At the DFT (LDA) level, Ir substituting for Pt in PtN2 (space group Pa-3) (1 in 8) shows a computed widest gap near the Fermi level of 1.011 eV and a computed gap between filled and empty levels of 0.000 eV.

According to vdW-DF-cx, orthorhombic ZnSb (space group Pbca) has a bulk modulus of 55 GPa. In experiments on ZnSb (Pbca), the bulk modulus is 54.8 GPa (roughly, at 300 K, from ultrasonic elastic constants).

At the DFT-r2SCAN level, Y₆PSe₅ (space group C2/m, monoclinic) (remark: metallic, and in good metals electrons carry most of the heat) shows a bulk over shear modulus of 1.83, a longitudinal sound speed of 4.98 km/s, a transverse sound speed of 2.80 km/s, a mean sound speed of 3.12 km/s, a Debye temperature of 322 K and a minimum lattice thermal conductivity of 0.71 W/(m K).

According to r2SCAN+rVV10 and r2SCAN, ordered W₀.₅Mo₀.₅Se₂ (space group P3̄m1, trigonal) has a strongest Raman line of 254 cm-1, a strongest Raman line percent of area of 45, a strongest Raman line efficiency of 2000 ×10⁻⁹ per cm per sr, a total Raman efficiency of 4400 ×10⁻⁹ per cm per sr and a mean electronic permittivity of 12.30.

According to DFT-r2SCAN, BaLaTi₂N₅ (barium lanthanum titanium nitride) (space group P4/mmm, tetragonal) (+1.5% uniaxial strain along [001], other dimensions held) has a reflectance at 589 nm of 21.54 %, a refractive index at 589 nm of 2.555, an extinction coefficient at 589 nm of 0.623, a refractive index at 193 nm of 1.954 and an extinction coefficient at 193 nm of 1.266.

At the DFT-r2SCAN level, the La-Ni-Ir-Ga compound LaNiIrGa₂ (space group P4/nmm, tetragonal) shows a mean Bader charge (La) of 1.58 e, a mean Bader charge (Ni) of -0.71 e, a mean Bader charge (Ir) of -1.04 e and a mean Bader charge (Ga) of 0.08 e.

At the r2SCAN+rVV10 level, the orthorhombic LiC(011)/tetragonal silver aluminum sulfide (101) interface shows a work of separation of 0.862 J/m², a shortest distance across of 2.01 Å and an interface dipole of -1.95 eV.

According to DFT-r2SCAN, Ag3Cd2SbO6 (space group C2/m) (on the lattice of Ag3Cd2BiO6) has a bulk modulus of 90 GPa.

According to r2SCAN+U, kröhnkite (Na₂Cu(SO₄)₂·2H₂O) has a mean spins with what they induce (Cu) of 1 μB.

According to r2SCAN+rVV10, the 121Sb Mössbauer spectrum of Cs2BaPbSb2 (space group Pmc21) has a mean isomer shift against InSb of 0.27 mm/s.

According to DFT-r2SCAN, the 193Ir Mössbauer effect in Ti-Ir-Pt compound TiIrPt₂ (space group P4/mmm, tetragonal) has an isomer shift against Ir metal (Ir) of 0.08 mm/s.

At the r2SCAN+rVV10 level, C₁₁H₁₄Cl₂F₄N₂OOs (space group P1̄, triclinic) shows a nearest neighbours (H–O) of 0.97 Å, a nearest neighbours (H–C) of 1.08 Å, a nearest neighbours (N–C) of 1.35 Å, a nearest neighbours (H–F) of 1.80 Å, a nearest neighbours (Os–F) of 1.91 Å and a nearest neighbours (Os–Cl) of 2.34 Å.

At the r2SCAN + SOC level, BaMg2O3 (space group Immm) shows a valence spin splitting of 0.00 meV, a valence spin splitting coefficient α of 0.00 eV Å, a conduction spin splitting of 0.00 meV and a conduction spin splitting coefficient α of 0.00 eV Å.

At the DFT-r2SCAN level, the (102) ScAsS surface (space group Pnma, orthorhombic) (As-terminated, with S beneath) shows a surface energy of 0.8 J/m².

According to r2SCAN+U, KCr5O8 (space group C2/m) has a computed band gap of 2.8 eV.

According to r2SCAN+rVV10, C₁₁H₁₄ClN₃O₂S (space group P1̄, triclinic) has a bulk modulus of 13 GPa.